Computed values

olivine-type Ca2SiSe4 | HSEsol | mean atomic volume: 28 Å³ per atom
Al0.25Sc3.75C3 (#220), random solid solution | DFT (r2SCAN) | mean atomic volume: 13 Å³ per atom
InAl2 (#139) | hybrid DFT (HSE06) (remark: doubtful: it relaxed to a cell whose proportions differ from the given one's by over 8%) | mean atomic volume: 20 Å³ per atom
Mg2RhPt2 (#139) | DFT-PBEsol | mean atomic volume: 15 Å³ per atom
BaAl2Te4 (#66) | PET-MAD-S 1.6+D3(BJ) (machine-learned potential) | mean atomic volume: 35 Å³ per atom; vs measured: BaAl2Te4 (P4/nbm): volume = 34.77 Å³/atom (diffraction)
zinc-blende HgO | DFT-PBEsol | mean atomic volume: 18 Å³ per atom; vs measured: HgO (Imm2): volume = 16.13 Å³/atom (diffraction)
Ti2ZrRh (#123) | vdW-DF3-opt2 | mean atomic volume: 17 Å³ per atom
AcBeH5 (R-3c) | DFT (r2SCAN) | mean atomic volume: 10 Å³ per atom
Sc4RhCo2Mg (#166) | DFT-PBEsol | mean atomic volume: 16 Å³ per atom
Cd2As3I (C2/c), +1% biaxial strain in the (010) plane | PET-OMAD-S+D3(BJ) (machine-learned potential) | mean atomic volume: 25 Å³ per atom; vs measured: unstrained Cd2As3I (C2/c): volume = 26.35 Å³/atom (diffraction)
CsKSe (P4/nmm) | SevenNet-0 (machine-learned potential) | mean atomic volume: 41 Å³ per atom
Ho3Pt2Al4 (#189) | DFT-PBEsol | mean atomic volume: 20 Å³ per atom